DFT results

Within PBEsol, U2Ti [P6/mmm] is found to have a volume per atom of 17.5 Å³/atom.

Experimentally, As (R-3m) has a volume of 21.30 Å³/atom (4 K, diffraction). Within rev-vdW-DF2, gray As [R$\bar{3}$m] is found to have a volume per atom of 22.2 Å³/atom.

NiTeO$_4$ [Imma] was studied in r²SCAN+U, where its volume per atom equals 13.1 Å³/atom.

Experiment gives Ag2MoO4 (Fd-3m) a volume of 14.45 Å³/atom (298 K, diffraction). β-Ag$_2$MoO$_4$ was studied in PET-OMAD-S (machine-learned potential), where its volume per atom equals 14.0 Å³/atom.

Within r²SCAN+SOC, Pd4Zn2GaSn [P4/mmm] is found to have a volume per atom of 15.1 Å³/atom.

RbKBi2P2O [I4mm] was studied in PBEsol, where its volume per atom equals 26.9 Å³/atom.

Within r²SCAN, NbV$_2$Ga intermetallic [P4/mmm] is found to have a volume per atom of 15.3 Å³/atom.

Ac4RhO7 [C2/m] was studied in r²SCAN, where its volume per atom equals 17.0 Å³/atom.

Cd$_2$LaPt intermetallic [Cmcm] was studied in BEEF-vdW, where its volume per atom equals 24.4 Å³/atom.

Ta$_4$Mo$_3$ intermetallic [I4/mmm] was studied in EAM (force field), where its volume per atom equals 16.9 Å³/atom.

Ca3Fe3N5 [P-1] was studied in r²SCAN, where its volume per atom equals 13.3 Å³/atom.

When MgGeO3 (C2/c) is measured, the volume is 10.88 Å³/atom (293 K, diffraction). Within PET-OMAD-S (machine-learned potential), orthoenstatite-type MgGeO$_3$ is found to have a volume per atom of 11.3 Å³/atom.

Within HSE06, Mn$_5$CoNi intermetallic [R3m] (-1% biaxial strain in the (0001) plane) is found to have a volume per atom of 10.1 Å³/atom.

Within r²SCAN, MgPd6In5 [Cmmm] is found to have a volume per atom of 17.2 Å³/atom.

As measured, Si (Fd-3m) has a volume of 20.02 Å³/atom (298 K, diffraction). clathrate-I Si was studied in r²SCAN, where its volume per atom equals 23.0 Å³/atom.

Within r²SCAN, ordered Au$_2$Ga$_{0.5}$Al$_{0.5}$ [P2$_1$/c] is found to have a volume per atom of 17.6 Å³/atom.

the lanthanum yttrium nitride LaYN$_2$ [P4/mmm] (1 + 1 superlattice) was studied in PET-OMat-S (machine-learned potential), where its volume per atom equals 16.8 Å³/atom.

In the lab, LuMnO3 (P63cm) shows a volume of 11.96 Å³/atom (293 K, diffraction). the lutetium manganese oxide LuMnO$_3$ [P6$_3$cm] was studied in r²SCAN+U, where its volume per atom equals 12.0 Å³/atom.

Within r²SCAN, the osmium technetium nitride OsTc$_7$N$_4$ [R3m] is found to have a volume per atom of 11.1 Å³/atom.

Experimentally, CaZnSi2O6 (C2/c) has a volume of 11.18 Å³/atom (diffraction). Within r²SCAN, petedunnite (CaZnSi$_2$O$_6$) [C2/c] is found to have a volume per atom of 11.1 Å³/atom.

Within mBEEF, CsRbThBaS$_4$ [P2/m] is found to have a volume per atom of 33.5 Å³/atom.

Within PBEsol, W$_2$Ru$_7$Co intermetallic [P3m1] is found to have a volume per atom of 13.5 Å³/atom.

Within PBEsol, the scandium silver vanadium oxide ScAgV$_2$O$_7$ [C2] (-0.8% uniaxial strain along [100]) is found to have a volume per atom of 13.5 Å³/atom.

Ra$_4$Pt$_5$Cd intermetallic [C2/m] was studied in PBEsol, where its volume per atom equals 26.5 Å³/atom.